DFT results

- W3MoS8 in Imm2, #44: HSE calculated band gap 1.47 eV [measured: Mo0.25W0.75S2 (alloy, P63/mmc): band gap 2.27 eV (1 layer, 300 K, scanning tunnelling spectroscopy)]
- R-3m LiRhO2(10-14) on F-43m NbFeSb(110), fit 2: r2SCAN+rVV10 work of separation 2.81 J/m², shortest distance across 1.99 Å, interface dipole -0.0550 eV
- NaCuBr4 in P2_1/c, #14: r2SCAN+rVV10 nearest neighbours (Cu–Br) 2.33 Å, nearest neighbours (Na–Br) 2.88 Å
- SnPbGe4S2Te4 in Cm, #8, +3% biaxial strain in the (001) plane, other dimensions held: r²SCAN (remark: without LO-TO splitting) top optical phonon 217 cm⁻¹
- Mn2SnNi9 in P-3m1, #164: r²SCAN lowest optical phonon at the zone centre (negative if imaginary) 104.1 cm⁻¹
- As in place of Si at the interface of NiSi(001) on Si(001), 0.56×10¹⁴ per cm²: r²SCAN (remark: the contact is strongly strained; the reference site may not be converged; an idealized interface; this method failed its lab check) segregation energy (from the interior of Si) -0.73 eV, segregation energy (from the interior of NiSi) -1.11 eV
- NbMoS4 in Pm, #6: r²SCAN width of the clear window above the lowest plasmon 0.00 eV, width of the hyperbolic range of photon energy 0.03 eV, chroma C* 5, lightness L* 67, redness a* -2, yellowness b* -4
- Mg2CdZnS3Te in Pm, #6: PET-MAD-S 1.6 (machine-learned potential) energy of formation -1.16 eV per atom
- wurtzite HgS in P63mc: HSE03 calculated smallest direct gap 0.284 eV [measured: HgS (P3121): band gap 2.0 eV (red form)]
- TaTiSi2As2 in P4mm, #99, on the lattice of TaVSi2As2: WC density of states within about 0.2 eV of the Fermi level 0.266 states/eV per atom
- Sr3Ag2Au4 in C2/m, #12: r²SCAN bulk modulus 51 GPa
- Mn2TaTe6 in C2/m: r2SCAN+rVV10 electrons per atom (filled shells, Te 5p) 4.4, band centre from the Fermi level (filled shells, Te 5p) -3.00 eV